Task: estimate the DFT-r2SCAN result for Th4TiGe4MoN14 (111) (P1).
Answer: surface energy γ 1.61 J m-2

Q: What does r2SCAN+rVV10 give for amorphous Si–C–H (52 at.% Si, 23 at.% C and 25 at.% H, 2.187 g/cm3) (remark: a learned potential made the glass)?
A: The harmonic specific heat at 100 K is 0.247 kJ/(kg K), the harmonic specific heat at 150 K is 0.427 kJ/(kg K), the harmonic specific heat at 200 K is 0.587 kJ/(kg K), the harmonic specific heat at 250 K is 0.720 kJ/(kg K), the harmonic specific heat at 300 K is 0.827 kJ/(kg K) and the harmonic specific heat at 400 K is 0.980 kJ/(kg K).

Task: estimate the DFT-r2SCAN result for half-Heusler HoPdBi.
Answer: optical absorption per unit volume of a small spherical particle in water between 400 and 700 nm 10 μm²/μm³ and optical absorption per unit volume of a small spherical particle in water between 700 and 1350 nm 2.3 μm²/μm³

Task: estimate the PET-OMat-S (machine-learned potential) result for ordered Mg0.25Zn0.75O (Pm) (-1.5% uniaxial strain along [001]).
Answer: strain-induced change in total energy 1.040 meV atom⁻¹ and applied uniaxial stress (σ > 0 for tension) -1.779 GPa

Q: What does DFT-r2SCAN give for Ca6Si2O (P21/c)?
A: The band gap Eg neglecting spin-orbit coupling (r2SCAN) is 0.48 eV.

Task: estimate the DFT-r2SCAN result for LaPdSbH (P3m1).
Answer: average Bader volume of La 21.9 Å^3, average Bader volume of Pd 20.7 Å^3, average Bader volume of Sb 29.1 Å^3 and average Bader volume of H 6.3 Å^3

Q: What does PET-MAD-S 1.6 (machine-learned potential) give for LuZnAsO (P4/nmm)?
A: The incompressibility is 82 GPa.

Q: What does DFT-r2SCAN give for Ca2Au3Zn5 (P-4m2)?
A: The mean atomic volume is 19.4 Å³ per atom.

Q: What does DFT-HSE06 give for Ca5Sn2 (Cccm)?
A: The computed bandgap energy is 0.09 eV.

Q: What does DFT-r2SCAN give for Zr4ZnGa (I422)?
A: The interband part of Im ε(ω) at a photon energy of 3 eV is 12 and the interband part of Im ε(ω) at a photon energy of 5 eV is 7.4.

Q: What does DFT-r2SCAN give for Fe2Pd8Sb (C2/m)?
A: The elastic tensor component C11 is 243 GPa, the elastic tensor component C12 is 143 GPa, the elastic tensor component C13 is 117 GPa, the elastic tensor component C22 is 208 GPa, the elastic tensor component C23 is 141 GPa and the elastic tensor component C33 is 241 GPa.

Q: What does DFT-r2SCAN give for LaPd2Pt2Ag (Imm2)?
A: The mean atomic volume is 18.5 Å³ per atom.

Q: What does B1WC give for Cs2NaMnH6 (P-3m1) (remark: doubtful)?
A: The computed bandgap energy is 2.32 eV.

Task: estimate the DFT (LDA) result for Mg10Si3O14(OH)4 (Pnn2).
Answer: stiffness matrix element C33 294 GPa, stiffness matrix element C44 94.1 GPa and stiffness matrix element C66 94.0 GPa

Task: estimate the r2SCAN+rVV10 result for KNa2YBr6 (R3).
Answer: mass per unit volume 3.37 g cm⁻³, E_hull (compound itself excluded from the hull) 26 meV atom⁻¹ and E_coh per atom 3.61 eV atom⁻¹

Q: What does HSE12+SOC give for Xe (Fm-3m)?
A: The strong-absorption onset (α = 10 μm⁻¹) is 7.961 eV, the reflectivity at 589 nm is 4.524 %, the 589 nm refractive index is 1.540, the optical constant k at λ = 589 nm is 0.000, the 193 nm refractive index is 1.754 and the optical constant k at λ = 193 nm is 0.000.
As measured, Xe (solid, Fm-3m) has a refractive index of 1.49 (at 488 nm, 60 K).

Task: estimate the DFT-r2SCAN result for LiBiGe2O6 (C2/c).
Answer: hole effective mass at 8 degrees from the direction perpendicular to the bc plane 4.2 m₀, m*h,b 7.3 m₀ and effective mass of holes at 8° to the c-axis 8.2 m₀

Q: What does DFT-r2SCAN give for InAlMoO6 (P42nm)?
A: The computed bandgap energy is 1.53 eV.

Task: estimate the r2SCAN+rVV10 result for Sr2Au2BiSb (P-6m2).
Answer: antimony 5s occupation number per atom 1.7, barycentre of the filled part of the Sb 5s band referenced to the Fermi energy -10.05 eV, antimony 5p occupation number per atom 4.4 and barycentre of the filled part of the Sb 5p band referenced to the Fermi energy -3.10 eV

Task: estimate the DFT-r2SCAN result for KSrPO4 (Pnma).
Answer: mean atomic volume 14.0 Å³ per atom
Measurements on it find a volume of 14.08 Å³/atom (293 K, diffraction).

Task: estimate the DFT-r2SCAN result for NASICON-type NaTi2(PO4)3.
Answer: incompressibility 118 GPa

Q: What does DFT-r2SCAN give for YPt3Si2 (C2/m)?
A: The heat of formation is -1.11 eV atom⁻¹.

Q: What does r2SCAN+rVV10 give for amorphous Al0.61Mg0.23B0.16OxNy (N/(N+O) = 0.47) (remark: a learned potential made the glass)?
A: The harmonic specific heat at 100 K is 0.233 kJ/(kg K), the harmonic specific heat at 150 K is 0.414 kJ/(kg K), the harmonic specific heat at 200 K is 0.575 kJ/(kg K), the harmonic specific heat at 250 K is 0.708 kJ/(kg K), the harmonic specific heat at 300 K is 0.815 kJ/(kg K) and the harmonic specific heat at 400 K is 0.966 kJ/(kg K).

Q: What does DFT-r2SCAN give for YRh5SnP2 (P4/mmm)?
A: The DOS(EF) is 0.29 per eV per atom.

Q: What does r2SCAN+U give for Cs3SrV2F9 (P-3m1)?
A: The net magnetization is 0.00 Bohr magnetons per atom.

Q: What does r2SCAN+rVV10 give for a random substitutional alloy of CuGa(Te1−xSex)2 (x = 0.625) (I-42d)?
A: The heat of mixing is 17.8 meV atom⁻¹, the Ω (regular solution model) is 0.152 eV per shared site, the mass per unit volume is 5.80 g cm⁻³ and the volume expansion relative to Vegard's rule is 0.1 %.

Task: estimate the r2SCAN with HSE06 band edges result for Ca_K in K2Ca6Si4O15 (P2/c) (in the growth that favours it most) (remark: further charges may be stable).
Answer: charge-state +1 formation energy (EF at the VB maximum) -3.73 eV and charge-state -1 formation energy (EF at the VB maximum) 9.12 eV

Task: estimate the r2SCAN+rVV10 with HSE06 band edges result for Mo_Se in 3R-MoSe2 (site 3a at 0 0 0.42).
Answer: zero-phonon energy for electron capture at a centre of charge 0 0.73 eV, relaxation energy E_rel (electron capture, initial charge 0) 0.11 eV, mean energy of the phonons coupled to electron capture by a center of charge 0 21 meV, lower bound on the HR factor for electron capture at charge 0 5.0, classical barrier for electron capture by multiphonon emission at a center of charge 0 0.91 eV and free-to-bound emission peak (radiative electron capture, initial q = 0) 0.62 eV

Task: estimate the r2SCAN+U result for Sm2Mo2O7 (I41/a).
Answer: shortest Mo–O bond length 2.01 Å and shortest Sm–O bond length 2.26 Å

Task: estimate the DFT-r2SCAN result for SrGa2As2 (P63/mmc).
Answer: heat of formation -0.78 eV atom⁻¹

Q: What does DFT-r2SCAN give for Co2Pt4AuCu (P4mm)?
A: The mean atomic volume is 14.1 Å³ per atom.

Task: estimate the DFT-r2SCAN result for a (11-20)-cut slab of Sc2Ag2C (about 10 Å thick (on the ordered crystal's own axes)).
Answer: work function 2.99 eV